Calculated properties

## AlBN2 (P-4m2)
GW (G₀W₀@PBE) results
calculated band gap Eg: 4.52 eV

## ordered Hf0.5Zr0.5OS (P2_1)
GW (G₀W₀@r2SCAN) results
calculated band gap Eg: 3.94 eV

## Rb3YP2 (Ibam)
r2SCAN results
calculated band gap Eg: 1.18 eV

## lucabindiite (KAs4O6Cl)
r2SCAN results
calculated band gap Eg: 3.92 eV

## B1 NaH
PBE0@PBE results
calculated band gap Eg: 5.53 eV

## YSc4InN6 (Cm)
r2SCAN results
calculated band gap Eg: 0.97 eV

## GaPO4 (I-4), on the lattice of AlPO4
HSE06@PBE results
calculated band gap Eg: 6.71 eV
experiment: unstrained GaPO4 (P3121): band gap = 7.1 eV

## MoSeS (P-3m1)
r2SCAN+rVV10 results
calculated band gap Eg: 0.85 eV
experiment: MoSeS (P3m1): optical gap = 1.78 eV (film, 1 layer, 0 K, photoluminescence of the neutral exciton)

## zinc-blende AlP (F-43m), +1% biaxial strain in the (001) plane
PBEsol results
calculated band gap Eg: 1.34 eV
experiment: unstrained AlP (zincblende, F-43m): band gap = 2.42 eV (300 K, indirect)

## TiOF2 (R-3)
r2SCAN results
calculated band gap Eg: 3.43 eV
experiment: TiOF2 (cubic, Pm-3m): band gap = 2.97 eV (powder, UV-Vis diffuse reflectance)

## AsTeI (Pnma)
HSE06 results
calculated band gap Eg: 1.20 eV

## KAuS5 (Ibam)
r2SCAN+rVV10 results
calculated band gap Eg: 1.91 eV